{"compound": "Na2CuHgBr6", "space_group": "P1", "method": "r2SCAN+U+rVV10", "shortest Cu–Br distance [Å]": 2.43, "shortest Hg–Br distance [Å]": 2.51, "shortest Na–Br distance [Å]": 2.85}
{"compound": "BaCuAl", "space_group": "Pnma", "method": "DFT-r2SCAN", "barium electric field gradient (Vzz) [×10²¹ V/m²]": 6.89, "EFG asymmetry parameter η at the Ba site": 0.32, "absolute value of eQV_zz/h at the barium nucleus [MHz]": 39.3, "highest-frequency Ba NQR line [MHz]": 20.0, "copper electric field gradient (Vzz) [×10²¹ V/m²]": 5.17, "EFG asymmetry parameter η at the Cu site": 0.54}
{"compound": "AgInVF6", "space_group": "F-43m", "method": "PET-OMat-S (machine-learned potential)", "elastic stiffness coefficient c11 [GPa]": 52.84, "elastic stiffness coefficient c12 [GPa]": 28.69, "elastic stiffness coefficient c44 [GPa]": -3.45}
{"compound": "L12 VPd₃", "method": "PBEsol+DMFT", "maximum dynamically screened moment of a d shell in the paramagnetic state [μB]": 1.749, "maximum instantaneous local moment of a d shell [μB]": 2.451}
{"compound": "LaRh6Ge3Si", "space_group": "P-6m2", "method": "DFT-r2SCAN", "volume-normalised absorption cross-section of a small spherical particle in water over 400–700 nm [μm²/μm³]": 13, "volume-normalised absorption cross-section of a small spherical particle in water over 700–1350 nm [μm²/μm³]": 4.4}
{"compound": "Ti3TlN", "space_group": "Pm-3m", "method": "DFT-r2SCAN", "highest spin moment in any atom-centred sphere [μB]": 0.48}
{"compound": "LiYCu4", "space_group": "F-43m", "method": "MS-PBEl", "mean density of states in a window of roughly ±0.2 eV centred on EF [states/eV per atom]": 0.638}
{"compound": "La₂Ti₄Co₃Ir", "space_group": "Amm2, no. 38", "method": "DFT-PBEsol", "mean density of states in a window of roughly ±0.4 eV centred on EF [states/eV per atom]": 0.879, "Voigt–Reuss–Hill shear modulus [GPa]": 30.30, "E_VRH [GPa]": 83.97, "Γ-point frequency of the computational cell's topmost phonon branch [1/cm]": 318.3, "ΔE_mix vs. I4/mmm LaTi₂Ir₂ and I4/mmm LaTi₂Co₂ [meV per atom]": 0.586, "Poisson's ratio (Hill)": 0.385}
{"compound": "ordered Mg₀.₅Zn₀.₅Au", "space_group": "P4/mmm, no. 123", "method": "DFT-PBEsol", "lowest optical phonon frequency at Γ (imaginary shown as negative) [1/cm]": 57.83, "phonon resistivity ρph perpendicular to c at T = 300 K [μΩ-cm]": 7.327, "c-axis ρe-ph at 300 K [μΩ-cm]": 7.371, "electron-phonon coupling parameter": 0.455, "electron mean free path at 300 K [nm]": 13.47}
{"compound": "carbon (C)", "space_group": "Fd3̄m, no. 227", "system": "on the r2SCAN structure", "experiment": "band gap 5.47 eV (diamond)", "method": "HISS", "calculated energy band gap [eV]": 6.02}
{"compound": "BaCu(SeO₃)₂", "space_group": "Pmn2₁, no. 31", "method": "r2SCAN with spin–orbit coupling", "spin magnetization [T]": 0.07}
{"compound": "DyAl3(BO3)4", "space_group": "R32", "method": "DFT-r2SCAN", "remark": "signs depend on the cell's orientation", "r11 Pockels coefficient [pm/V]": -1.39, "r41 Pockels coefficient [pm/V]": -0.12}
{"compound": "In₃AsTeSe₂", "space_group": "Cm, no. 8", "method": "HSE06 with spin–orbit coupling", "σ/τ (undoped, best-conducting axis, 600 K) [×10¹⁸ per Ω m s]": 0.00014, "σ/τ (undoped, best-conducting axis, 900 K) [×10¹⁸ per Ω m s]": 0.0088, "σ/τ (no doping, second principal direction, T = 600 K) [×10¹⁸ per Ω m s]": 8.8e-05, "σ/τ (no doping, second principal direction, T = 900 K) [×10¹⁸ per Ω m s]": 0.0058, "lowest principal conductivity over scattering time at 600 K without doping [×10¹⁸ per Ω m s]": 6.6e-05, "lowest principal conductivity over scattering time at 900 K without doping [×10¹⁸ per Ω m s]": 0.0044}
{"compound": "W₃Se₅S₅", "space_group": "P1, no. 1", "method": "G₀W₀@r2SCAN (with r2SCAN's spin-orbit coupling added)", "calculated Eg^dir (G0W0+SOC) [eV]": 2.12, "calculated difference between the direct and fundamental band gaps (G0W0+SOC) [eV]": 0.08}
{"compound": "Ni₂Zn₂Ga", "space_group": "C2/m, no. 12", "method": "DFT-r2SCAN", "bulk modulus K [GPa]": 150}
{"compound": "Ga4Al2As3Sb3", "space_group": "P3m1", "method": "SG4", "bulk modulus K [GPa]": 60}